At the r²SCAN level, Pd₈HfMg₂ in No. 12 shows a mean atomic volume of 15.6 Å³ per atom.
When C16H12Ag2N8 (P-1) is measured, the volume is 12.02 Å³/atom (295 K, diffraction). According to r2SCAN+rVV10, C16H12Ag2N8 in P-1 has a mean atomic volume of 11.1 Å³ per atom.
According to r²SCAN, Fe₇Nb₆ μ phase has a mean atomic volume of 14.5 Å³ per atom.
At the r²SCAN level, Rh₄ScCa₂Sb₃ in No. 115 shows a mean atomic volume of 20.8 Å³ per atom.
At the MACE-MPA-0 (machine-learned potential) level, RbK2Cu3As2 in R-3m shows a mean atomic volume of 26.0 Å³ per atom.
According to r²SCAN, Ni₆Sc₂B in No. 166 has a mean atomic volume of 11.8 Å³ per atom.
According to HSE, Li2GaAlTe4 in I-4 has a mean atomic volume of 30.0 Å³ per atom.
Experiment gives unstrained Li2BaSiO4 (P63cm) a volume of 12.55 Å³/atom (298 K, diffraction). At the rigid-ion Morse (force field) level, barium lithium orthosilicate in No. 121 (ε_biax = +2% in the (100) plane) shows a mean atomic volume of 12.6 Å³ per atom.
Experimentally, Rb (Im-3m) has a volume of 88.56 Å³/atom (90 K, diffraction). According to r2SCAN0, Rb in Im-3m has a mean atomic volume of 96.0 Å³ per atom.
According to r²SCAN, ordered SrCd₂Al₀.₅In₀.₅Si in No. 5 (at a pressure of 1 GPa) has a mean atomic volume of 23.5 Å³ per atom.
At the r2SCAN+rVV10 level, RuKRbBr₆ in No. 5 shows a mean atomic volume of 36.7 Å³ per atom.
At the r2SCAN+rVV10 level, Cs3TmY2S6 in C2/m shows a mean atomic volume of 28.3 Å³ per atom.
Measurements on C24H12F6 (P-1) find a volume of 11.04 Å³/atom (293 K, diffraction). According to rVV10, C₂₄H₁₂F₆ in No. 2 has a mean atomic volume of 10.2 Å³ per atom.
At the r2SCAN+rVV10 level, ThZrTiO6 in Cm (+1.6% uniaxial strain along [100]) shows a mean atomic volume of 13.8 Å³ per atom.
At the r2SCAN+rVV10 level, MgPbKCl₆ in No. 163 shows a mean atomic volume of 29.0 Å³ per atom.
According to r²SCAN, Ba₃Sc₂P₄O₁₆ in No. 14 has a mean atomic volume of 14.2 Å³ per atom.
At the r2SCAN+rVV10 level, BiAu₂Sr in No. 225 shows a mean atomic volume of 24.4 Å³ per atom.
According to GGA-PBEsol, ZrRb₂I₃Br₃ in No. 166 (at a pressure of 2 GPa) has a mean atomic volume of 33.8 Å³ per atom.
According to PET-OMat-S (machine-learned potential), ordered CaIn₁.₅Ga₀.₅Te₄ in No. 6 has a mean atomic volume of 34.6 Å³ per atom.
According to HSE, ZrTlAg₃S₄ in No. 215 has a mean atomic volume of 27.9 Å³ per atom.
In the lab, KCdZn2B2O6F (P-31c) shows a volume of 12.81 Å³/atom (295 K, diffraction). At the r2SCAN+rVV10 level, KCdZn₂B₂O₆F in No. 163 shows a mean atomic volume of 12.5 Å³ per atom.
According to r2SCAN+U+rVV10, InCoTlCl₆ in No. 5 has a mean atomic volume of 27.8 Å³ per atom.
According to rVV10, iron(IV) chloride in No. 65 has a mean atomic volume of 21.7 Å³ per atom.
At the r²SCAN level, Al₂PdY₃ in No. 123 shows a mean atomic volume of 22.8 Å³ per atom.
According to HSE, ordered Rb₀.₅K₀.₅ScS₂ in No. 187 has a mean atomic volume of 23.7 Å³ per atom.
At the r²SCAN level, ordered Si₀.₅Ge₀.₅ in No. 166 (ε_biax = -0.75% in the (0001) plane) shows a mean atomic volume of 21.1 Å³ per atom.
At the r2SCAN+D3(BJ) level, C₄Cl₆ in No. 166 (at a pressure of 4.5 GPa) shows a mean atomic volume of 17.8 Å³ per atom.
According to HSE, MnAlZrO5 in P21/c has a mean atomic volume of 10.2 Å³ per atom.
According to r2SCAN+rVV10, ScBa₃Te₅ in No. 193 has a mean atomic volume of 34.2 Å³ per atom.
According to MACE-MPA-0 (machine-learned potential), Au₂TiNb₂ in No. 139 has a mean atomic volume of 17.5 Å³ per atom.
According to r²SCAN, KRbAs in No. 166 has a mean atomic volume of 36.2 Å³ per atom.
At the r²SCAN level, Al₃Rb₂CsF₁₂ in No. 166 shows a mean atomic volume of 15.2 Å³ per atom.